Computed values

Zn5S2Se2Te (R3m, rhombohedral)
functional: PBEsol
average volume per atom: 18.2 Å³ per atom

IrNb3(PO4)6 (R3, rhombohedral)
functional: r²SCAN
average volume per atom: 14.0 Å³ per atom

Mg9AgIn2 (P4/mmm, tetragonal)
functional: r²SCAN
average volume per atom: 21.4 Å³ per atom

NiAs-type PtSn (P63/mmc)
functional: PBE+D3
average volume per atom: 20.2 Å³ per atom
observed: volume = 19.78 Å³/atom (diffraction)

BaCuMnTe3 (Cmcm, orthorhombic)
functional: r2SCAN+rVV10
average volume per atom: 27.8 Å³ per atom

Hf2GeSb (R3m)
functional: r²SCAN
average volume per atom: 22.1 Å³ per atom

hexagonal Sb2Te (P-3m1, trigonal), (10-10) plane strained biaxially by +1.5%
functional: HSE06+D3(BJ)
average volume per atom: 30.1 Å³ per atom

Ti2W (P-3m1), no spin
functional: r²SCAN
average volume per atom: 16.3 Å³ per atom

Ga2AlN2P (Imm2, orthorhombic), (100) plane strained biaxially by +0.5%
functional: MACE-MPA-0 (machine-learned potential)
average volume per atom: 14.1 Å³ per atom

CdZn3SeTe3 (R3m, rhombohedral), P = 2 GPa
functional: Stillinger-Weber (force field)
average volume per atom: 27.2 Å³ per atom

Ti8Ta (I4/mmm, tetragonal)
functional: EAM (force field)
average volume per atom: 17.9 Å³ per atom

Sn7S6Se (R-3), +1.5% biaxial strain in the (11-20) plane
functional: PET-MAD-S 1.6 (machine-learned potential)
average volume per atom: 25.8 Å³ per atom

CuAuSe (C2/c, monoclinic)
functional: r2SCAN+rVV10
average volume per atom: 19.6 Å³ per atom

Ca2VO4Br (Pbcm, orthorhombic)
functional: r²SCAN
average volume per atom: 15.7 Å³ per atom

NpI2Cl5 (P-1, triclinic)
functional: r2SCAN+rVV10
average volume per atom: 33.6 Å³ per atom

GaAlN2 (Cm, monoclinic), (100) plane strained biaxially by -0.75%
functional: r²SCAN
average volume per atom: 10.8 Å³ per atom

TiZr6Bi (P3, trigonal)
functional: MACE-MPA-0 (machine-learned potential)
average volume per atom: 22.7 Å³ per atom

Al3NPAs (P3m1, trigonal), P = 16 GPa
functional: PBEsol
average volume per atom: 15.4 Å³ per atom

BaZrO3 (I4/mcm), -3% biaxial strain in the (001) plane
functional: r2SCAN-L
average volume per atom: 14.3 Å³ per atom
observed: unstrained BaZrO3 (Pm-3m): volume = 14.73 Å³/atom (diffraction)

Na3LaSc2Te6 (C2/m)
functional: r2SCAN+rVV10
average volume per atom: 30.4 Å³ per atom

CaFeSi3 (I4mm)
functional: r²SCAN
average volume per atom: 16.0 Å³ per atom

Ru2Co2Ni3 (Cmmm)
functional: SevenNet-0 (machine-learned potential)
average volume per atom: 12.0 Å³ per atom

Pd14CuAg (Amm2, orthorhombic)
functional: r²SCAN
average volume per atom: 14.9 Å³ per atom

tetragonal trinickel phosphide
functional: r²SCAN
average volume per atom: 10.6 Å³ per atom
observed: volume = 10.98 Å³/atom (diffraction)

C10H9ClN4OS (P-1)
functional: r2SCAN+rVV10
average volume per atom: 10.4 Å³ per atom

HfIr2 (I4_1/amd, tetragonal)
functional: r²SCAN
average volume per atom: 16.0 Å³ per atom

V2RuSi2 (P4/mbm, tetragonal)
functional: PET-OMat-S (machine-learned potential)
average volume per atom: 13.3 Å³ per atom

Ba2ZrNbO6 (P4/mmm)
functional: N12
average volume per atom: 14.0 Å³ per atom

Rh5Ga3 (Cmmm, orthorhombic)
functional: r²SCAN
average volume per atom: 13.7 Å³ per atom

Y3Fe2Cd (P4/mmm)
functional: HSE06
remark: doubtful
average volume per atom: 24.1 Å³ per atom

Ta3Cr (P4/mmm), -1% biaxial strain in the (100) plane
functional: MS1
average volume per atom: 15.9 Å³ per atom

SrSn2Te3 (P-3m1, trigonal)
functional: TM
average volume per atom: 33.3 Å³ per atom